Calculated properties

Task: estimate the GFN1-xTB (tight binding) result for trigonal B4N3As (P3m1) (biaxially strained by +1.2% in the (0001) plane).
Answer: calculated direct band gap 1.037 eV

Experimentally, C14H8N2Se3 (Pca21) at ambient pressure has a volume of 12.67 Å³/atom (296 K, diffraction).
Q: What does rVV10 give for orthorhombic C14H8N2Se3 (Pca21) (at 4 gigapascals)?
A: The volume is 10.3 A^3/atom.

Task: estimate the DFT-r2SCAN result for tetragonal Zn3CuPd12 (P4/mmm).
Answer: unscreened free-carrier plasma energy ħω_p 5.55 eV, minimum unscreened ħω_p over polarizations 5.36 eV, Q_LSP (−ε′/ε″) at 633 nm 0.60, solar absorptivity of the opaque material 29 %, T_lum (film thickness 10 nm) 25 % and spectral extent of optical hyperbolicity 0.00 eV

Q: What does r²SCAN+rVV10 shifted to the HSE06 gap give for triclinic C19H15NO3S (P-1)?
A: The n(589 nm) at 29° from the a axis is 1.62, the principal refractive index at 589 nm (axis inclined 26° to c) is 2.30 and the index of refraction at 25° to the b-axis for a wavelength of 589 nm is 2.46.

Task: estimate the DFT-r2SCAN result for monoclinic Co4LuY3 (Cm).
Answer: DOS near EF (about ±0.4 eV) 1.036 states/eV per atom, maximum phonon frequency at Γ (simulation cell) 281.2 cm-1 and alloy formation enthalpy from the Cmcm parent compounds YCo and LuCo 3.013 meV/atom

Task: estimate the r²SCAN+SOC result for holes in BaCu2GeS4 (P3121).
Answer: largest ratio of power factor to scattering time at room temperature 4.6 ×10¹⁰ W/(m K² s), largest ratio of power factor to scattering time at 600 K 10 ×10¹⁰ W/(m K² s) and largest ratio of power factor to scattering time at 900 K 14 ×10¹⁰ W/(m K² s)

Q: What does DFT-r2SCAN give for monoclinic Ag2NiLa8 (C2/m)?
A: The rigidity modulus is 12.7 GPa, the elastic modulus is 34.1 GPa, the Poisson ratio is 0.34, the D_calc is 6.88 g/cm^3, the bulk modulus is 36.4 GPa and the universal anisotropy index A^U is 1.3.

Q: What does r²SCAN+U shifted to the HSE06 gap give for trigonal FeAg2GdO4 (P-3m1)?
A: The calculated E_onset − Eg is 0.03 eV, the photon energy hν at the 10 per micron onset of direct absorption is 3.26 eV, the α_direct at λ = 589 nm is 0.00 per μm and the ideal PCE at 0.5 μm absorber thickness (direct transitions only) is 13.9 %.

Task: estimate the HISS result for a (100)-oriented β-lanthanum disulfide surface (4.0 Å thick film).
Answer: conduction band minimum below the vacuum level 2.74 eV

Q: What does DFT-r2SCAN give for hexagonal LaSr3 (P-6m2)?
A: The average net Bader charge per Sr atom is 0.40 e and the average net Bader charge per La atom is -1.02 e.

Task: estimate the DFT-r2SCAN result for cubic GeV4Se4S4 (F-43m).
Answer: volume 20.1 A^3/atom

Q: What does DFT-HSE06 give for Te on Si's site next to interstitial C in diamond cubic Si (Fd-3m)?
A: The binding energy of the complex for (Te_Si-C_i)^{+2} formed from Te_Si^{+2} + C_i^{0} (positive means attraction) is 0.87 eV.

Q: What does DFT-r2SCAN give for orthorhombic SnNb12Sb3 (Pmmm)?
A: The N(EF) with SOC is 0.76 per eV per atom.

Task: estimate the DFT-r2SCAN result for monoclinic Ga5Ni2Y4 (P2/m).
Answer: Y 4d electron count per atom (filled states) 2.1, occupied Y 4d band center relative to the Fermi level -2.25 eV, Ni 3d electron count per atom (filled states) 8.9, occupied Ni 3d band center relative to the Fermi level -1.93 eV, Ga 4s electron count per atom (filled states) 1.1 and occupied Ga 4s band center relative to the Fermi level -6.30 eV

Task: estimate the rVV10 result for a sheet of monoclinic CoTaTe2 (P21/c) (1-layer).
Answer: cleavage energy 0.48 J m⁻²

Task: estimate the PET-MAD-S 1.6 (machine-learned potential) result for trigonal Cd3BeMg2Te6 (P3m1).
Answer: elastic tensor component C44 10.72 GPa, ν_VRH 0.344, longitudinal sound speed in the polycrystalline material 3.390 km/s, vt (polycrystal) 1.652 km/s and Debye temperature from elastic constants 173.0 K

Q: What does DFT-HSE06 give for orthorhombic Na2CsCl3 (Immm)?
A: The calculated electronic band gap is 6.16 eV.

Q: What does DFT-r2SCAN give for trigonal CmCuZnAs2 (P3m1)?
A: The spin-orbit-corrected formation energy per atom is -0.741 eV per atom and the N(EF) with SOC is 0.04 per eV per atom.

Task: estimate the DFT-r2SCAN result for monoclinic YSiF7 (P21) (remark: signs depend on the cell's orientation).
Answer: d14 1.7 pC/N, d16 -2.2 pC/N, d21 2.6 pC/N, d22 -9.0 pC/N, d23 -0.4 pC/N and d25 1.5 pC/N

Task: estimate the DFT-r2SCAN result for trigonal SnHPO3 (tin(II) phosphite) (P-3).
Answer: formation energy from the elements -1.60 eV per atom

Q: What does DFT-HSE06 give for triclinic ZrSr4N4 (P-1)?
A: The calculated electronic band gap is 1.76 eV.

Task: estimate the DFT-r2SCAN result for monoclinic Sr3LaC2N4F5 (Cm).
Answer: static dielectric constant κ 11.2

Q: What does r²SCAN+rVV10 give for FrVS2 (C2/c)?
A: The energy above hull (E_hull) is 61 meV/atom, the D_calc is 4.61 g/cm^3 and the spin-orbit-corrected formation energy per atom is -1.316 eV per atom.

Q: What does r²SCAN+rVV10 give for monoclinic BiLa6As5 (C2/m)?
A: The minimum lanthanum–arsenic bond distance d_min is 3.03 Å and the minimum lanthanum–bismuth bond distance d_min is 3.22 Å.